{"compound": "CuFe2GaTe4", "space_group": "I-42m", "method": "HSE06", "computed min. direct gap [eV]": 1.79}
{"compound": "ZrO2", "space_group": "C2/m", "method": "HSE06", "computed min. direct gap [eV]": 6.30, "experiment": "ZrO2 (monoclinic, P21/c): smallest direct gap = 5.3 eV (electron energy loss spectroscopy)"}
{"compound": "CuZn2GaS4", "space_group": "I-42m", "method": "HSE06", "computed min. direct gap [eV]": 2.63}
{"compound": "Sc2O2ICl", "space_group": "Pmmn", "method": "HSE06+D3", "computed min. direct gap [eV]": 3.27, "D_calc [g/cm^3]": 3.95, "E_compound − E_competing phases [meV/atom]": 35}
{"compound": "NbI2Br2", "space_group": "Immm", "method": "HSE06", "computed min. direct gap [eV]": 1.76}
{"compound": "AgHfF5", "space_group": "I-4", "method": "PBEsol", "computed min. direct gap [eV]": 3.21}
{"compound": "Hg2Ti5O12", "space_group": "C2", "method": "PBE", "computed min. direct gap [eV]": 3.40}
{"compound": "RbPS3", "space_group": "R3m", "method": "r2SCAN", "computed min. direct gap [eV]": 3.02}
{"compound": "Li3MgZn2Sb3", "space_group": "Imm2", "method": "HSE06", "computed min. direct gap [eV]": 1.60, "D_calc [g/cm^3]": 4.45}
{"compound": "berlinite (AlPO4)", "space_group": "P3121", "method": "HSE06", "computed min. direct gap [eV]": 7.81}
{"compound": "Rb2LiVO4", "space_group": "Cmc2_1", "method": "HSE06", "computed min. direct gap [eV]": 5.68}
{"compound": "YNb3S6", "space_group": "Cm", "method": "HSE06", "computed min. direct gap [eV]": 1.49}
{"compound": "ZnAlSbSe", "space_group": "Pmm2", "method": "HSE06", "computed min. direct gap [eV]": 0.83}
{"compound": "Cs2NaAuF6", "space_group": "I4/mmm", "method": "HSE06", "computed min. direct gap [eV]": 3.28}
{"compound": "(NO2)BrF6", "space_group": "P1", "method": "HSE06", "computed min. direct gap [eV]": 5.76}
{"compound": "YB3O6", "space_group": "Ibam", "method": "r2SCAN+rVV10", "computed min. direct gap [eV]": 5.87}